Calculated properties

Bi2O2Se (space group P-3) by r2SCAN (remark: without LO-TO splitting) => highest phonon wavenumber at q = 0 (without LO–TO splitting) 540 cm-1
GaZnFe6 (space group P-6m2) by r2SCAN => site magnetic moment (max.) 2.66 Bohr magnetons, magnetization 1.81 T, unsigned degree of spin polarisation at EF 58 %, energy advantage of parallel spin alignment over the best alternative arrangement 58 meV per magnetic atom
Hg5IrU3 (space group P-62m) by PBE => ρ_calc 15.60 g/cm³, signed distance to the hull of all other phases (positive above) 112 meV atom⁻¹, cohesive energy 3.01 eV atom⁻¹, DOS at the Fermi level 1.45 per eV per atom
cubic CaF2, (111)-plane biaxial strain: +2%, cell clamped out of plane by PBE+D3 => calculated band gap 6.92 eV [lab value: unstrained CaF2 (Fm-3m): band gap 12.0 eV]
LiScMgPt (space group F-43m) by r2SCAN => net spin moment 0.00 Bohr magnetons per atom
ordered Sn0.25Ge0.75(001) slab (space group C2/m), 21.5-Å-thick slab passivated with hydrogen by PBE+D3(BJ) (remark: doubtful: it includes the strain energy of another functional's geometry) => γ (relative to bulk and molecular H2) 0.770 J/m2
Ni2LaSi2(103) slab (space group I4/mmm) by RPBE => RPBE adsorption energy of H -0.35 eV, RPBE adsorption energy of N -0.86 eV, ΔE_H* − ΔE_N* (RPBE) 0.50 eV
ThC2O6 (space group C2/c) by r²SCAN+rVV10 => ρ_calc 5.62 g/cm³, cohesive energy 6.64 eV atom⁻¹
CaPdZn4 (space group P-6m2), wavelength: 532, thickness: 10 by PBEsol => lowest of the three principal plasma energies 5.51 eV, intermediate-to-maximum principal plasma frequency ratio 0.77, reflectance (532 nm) 62 %, −ε′/ε″ (532 nm) 1.08, CIE L* 84, color coordinate a* 0.00
IrK2H6 (space group Fm-3m) by r2SCAN => net spin moment 0.11 Bohr magnetons per atom
B1 CaO, uniaxial strain ε = -0.8% along [111] by PBE => CBM effective mass 0.58 mₑ [lab value: unstrained CaO (phase not stated): electron mass 0.68 m_e (700 to 800 K, polaron, Hall mobility)]
TiP-type ZrP by PBEsol => electrical resistivity of a square nanowire 8 nm wide at 300 K 45.2 uOhm cm
CuPt-ordered In0.5Ga0.5As, ε_biax = -0.5% in the (0001) plane by PET-OMAD-S (machine-learned potential) => lowest zone-centre optic mode frequency (negative when imaginary) 41.86 cm-1
Sr2CoSbO6 (space group Fm-3m), no spin by PBE => bulk modulus B 142 GPa
MnCoN2 (space group P-4m2) by r2SCAN => ρ_calc 5.75 g/cm³, cohesive energy 4.62 eV atom⁻¹, DOS at the Fermi level 0.206 per eV per atom
AuZnLiCl4 (space group P2) by r²SCAN+rVV10 => ρ_calc 4.08 g/cm³, cohesive energy 2.98 eV atom⁻¹
KMnFeF6 (space group Pmmm) by r²SCAN+rVV10 => calculated min. direct gap 0.30 eV
ordered TaTe0.5Se1.5 (space group P3m1) by r²SCAN+rVV10 => formation energy -0.78 eV atom⁻¹
Pb2HF10P (space group P-1) by r²SCAN+rVV10 => ρ_calc 5.91 g/cm³, signed distance to the hull of all other phases (positive above) -10 meV atom⁻¹, cohesive energy 4.13 eV atom⁻¹
KSbF6 (space group P42/mcm) by PBE => formation energy -2.54 eV atom⁻¹
L12 AlTi3 (space group Pm-3m) by PBEsol => mean atomic volume 16.0 Å3/atom [lab value: AlTi3 (P63/mmc): volume 16.72 Å³/atom (300 K, diffraction)]
CdSn3O4 (space group Amm2), sheet, 2 layers by PBE+D3(BJ) => cleavage energy Ecl 0.66 J/m2
K (space group Im-3m) by PBE+D4 => N(E) within ~0.2 eV of EF 0.733 states/eV per atom, average band velocity magnitude at EF 8.374 10⁵ m/s
inverse perovskite Sr3NSb, ε_biax = +2.4% in the (111) plane by HSE06 => calculated band gap 0.93 eV [lab value: unstrained Sr3NSb (Pm-3m): band gap 1.15 eV (powder, diffuse reflectance)]
CaRu4B4 (space group P42/n) by PBE => mean atomic volume 12.5 Å3/atom
Tl3TaSe6 (space group C2) by PET-MAD, harmonic (on a structure that the potential relaxed and DFT didn't) => lowest Γ-point optical phonon frequency from a machine-learned potential (negative if imaginary) 18 cm-1, ω_max(Γ) (MLIP, no LO-TO splitting) 291 cm-1, lowest phonon frequency at cell-doubling wavevectors from a machine-learning potential (negative if imaginary) -11 cm-1, frequency of the most unstable phonon mode with a machine-learned interatomic potential (negative, or 0 if all modes are stable) -11 cm-1, phonon ω_max (MLIP) 293 cm-1
Ba2BiInS5 (space group Cmc21) by r2SCAN => formation energy -1.49 eV atom⁻¹
BiMn3Sb (space group P-6m2) by r2SCAN => site magnetic moment (max.) 4.18 Bohr magnetons, magnetization 0.00 T, unsigned degree of spin polarisation at EF 0.0 %, energy advantage of parallel spin alignment over the best alternative arrangement -34 meV per magnetic atom
Ga2BaH2 (space group P-3m1) by r²SCAN+rVV10 => mean atomic volume 17.2 Å3/atom [lab value: volume 17.40 Å³/atom (diffraction)]
BaS3 (space group P-421m), ε_biax = -3% in the (110) plane by HSE06@PBE => calculated band gap 2.24 eV [lab value: BaS3 (P-421m): band gap 2.51 eV (nanostructure, diffuse reflectance)]
B2 AlRh, pressure: 6 GPa by PBEsol => N(E) within ~0.2 eV of EF 0.258 states/eV per atom, average band velocity magnitude at EF 5.290 10⁵ m/s, Hill shear modulus 110.8 GPa, VRH-averaged elastic modulus E 288.2 GPa, elastic stiffness c11 353.4 GPa, elastic stiffness c12 183.8 GPa
NaSbS2 (space group C2) by HSE06 => calculated min. direct gap 1.88 eV [lab value: NaSbS2 (alloy, Fm-3m): smallest direct gap 2.0 eV (film, optical absorption)]